{"formula": "orthorhombic Mg₂Rh₂In", "sg": "No. 71", "xc": "r²SCAN", "remark": "metallic, and in good metals electrons carry most of the heat", "bulk-to-shear modulus ratio": 2.89, "longitudinal sound velocity v_L [km/s]": 4.62, "transverse sound velocity [km/s]": 2.25, "mean sound velocity v_m [km/s]": 2.52, "Θ_D [K]": 288, "minimum lattice thermal conductivity κ_min [W m-1 K-1]": 0.74}
{"formula": "YPd4CuSn2", "sg": "R-3m", "xc": "r²SCAN", "remark": "metallic, and in good metals electrons carry most of the heat", "bulk-to-shear modulus ratio": 4.79, "longitudinal sound velocity v_L [km/s]": 3.88, "transverse sound velocity [km/s]": 1.57, "mean sound velocity v_m [km/s]": 1.78, "Θ_D [K]": 203, "minimum lattice thermal conductivity κ_min [W m-1 K-1]": 0.58}
{"formula": "miassite (Rh₁₇S₁₅)", "xc": "r²SCAN", "remark": "metallic, and in good metals electrons carry most of the heat", "bulk-to-shear modulus ratio": 2.24, "longitudinal sound velocity v_L [km/s]": 6.06, "transverse sound velocity [km/s]": 3.21, "mean sound velocity v_m [km/s]": 3.59, "Θ_D [K]": 429, "minimum lattice thermal conductivity κ_min [W m-1 K-1]": 1.1, "expt.": "Debye temperature = 424 K (cubic miassite type, calorimetric, heat capacity)"}
{"formula": "hexagonal SrIr₂", "sg": "No. 194", "xc": "r²SCAN", "remark": "metallic, and in good metals electrons carry most of the heat", "bulk-to-shear modulus ratio": 2.50, "longitudinal sound velocity v_L [km/s]": 4.24, "transverse sound velocity [km/s]": 2.17, "mean sound velocity v_m [km/s]": 2.43, "Θ_D [K]": 271, "minimum lattice thermal conductivity κ_min [W m-1 K-1]": 0.67, "expt.": "SrIr2 (cubic Laves phase C15 (MgCu2 type), Fd-3m): Debye temperature = 214 K (ceramic, calorimetric, specific heat)"}
{"formula": "monoclinic La₈Ga₂Ge", "sg": "No. 12", "xc": "r²SCAN", "remark": "metallic, and in good metals electrons carry most of the heat", "bulk-to-shear modulus ratio": 3.16, "longitudinal sound velocity v_L [km/s]": 2.91, "transverse sound velocity [km/s]": 1.37, "mean sound velocity v_m [km/s]": 1.55, "Θ_D [K]": 147, "minimum lattice thermal conductivity κ_min [W m-1 K-1]": 0.32}
{"formula": "rhombohedral Mg₂ZrNi₉", "sg": "No. 166", "xc": "r²SCAN", "remark": "metallic, and in good metals electrons carry most of the heat", "bulk-to-shear modulus ratio": 2.15, "longitudinal sound velocity v_L [km/s]": 6.03, "transverse sound velocity [km/s]": 3.23, "mean sound velocity v_m [km/s]": 3.61, "Θ_D [K]": 462, "minimum lattice thermal conductivity κ_min [W m-1 K-1]": 1.3}
{"formula": "monoclinic MnZr₂Se₄", "sg": "No. 12", "xc": "r²SCAN", "remark": "metallic, and in good metals electrons carry most of the heat", "bulk-to-shear modulus ratio": 1.64, "longitudinal sound velocity v_L [km/s]": 4.40, "transverse sound velocity [km/s]": 2.55, "mean sound velocity v_m [km/s]": 2.83, "Θ_D [K]": 300, "minimum lattice thermal conductivity κ_min [W m-1 K-1]": 0.67}
{"formula": "tetragonal Mo₅RhIr₄", "sg": "No. 123", "xc": "r²SCAN", "remark": "metallic, and in good metals electrons carry most of the heat", "bulk-to-shear modulus ratio": 1.75, "longitudinal sound velocity v_L [km/s]": 6.12, "transverse sound velocity [km/s]": 3.49, "mean sound velocity v_m [km/s]": 3.88, "Θ_D [K]": 471, "minimum lattice thermal conductivity κ_min [W m-1 K-1]": 1.2}
{"formula": "triclinic Ca₄GeN₄", "sg": "No. 2", "xc": "r²SCAN", "bulk-to-shear modulus ratio": 2.16, "longitudinal sound velocity v_L [km/s]": 6.67, "transverse sound velocity [km/s]": 3.57, "mean sound velocity v_m [km/s]": 3.99, "Θ_D [K]": 479, "minimum lattice thermal conductivity κ_min [W m-1 K-1]": 1.3}
{"formula": "rhombohedral La₆NiRuIn₂", "sg": "No. 148", "xc": "r²SCAN", "remark": "metallic, and in good metals electrons carry most of the heat", "bulk-to-shear modulus ratio": 4.13, "longitudinal sound velocity v_L [km/s]": 3.10, "transverse sound velocity [km/s]": 1.32, "mean sound velocity v_m [km/s]": 1.50, "Θ_D [K]": 141, "minimum lattice thermal conductivity κ_min [W m-1 K-1]": 0.32}
{"formula": "rhombohedral Mg₂InSbO₆", "sg": "No. 146", "xc": "r²SCAN", "bulk-to-shear modulus ratio": 1.90, "longitudinal sound velocity v_L [km/s]": 7.09, "transverse sound velocity [km/s]": 3.94, "mean sound velocity v_m [km/s]": 4.39, "Θ_D [K]": 584, "minimum lattice thermal conductivity κ_min [W m-1 K-1]": 1.7}
{"formula": "BaAg2ZrF8", "sg": "P2/m", "xc": "r²SCAN", "bulk-to-shear modulus ratio": 2.96, "longitudinal sound velocity v_L [km/s]": 3.41, "transverse sound velocity [km/s]": 1.65, "mean sound velocity v_m [km/s]": 1.85, "Θ_D [K]": 218, "minimum lattice thermal conductivity κ_min [W m-1 K-1]": 0.58}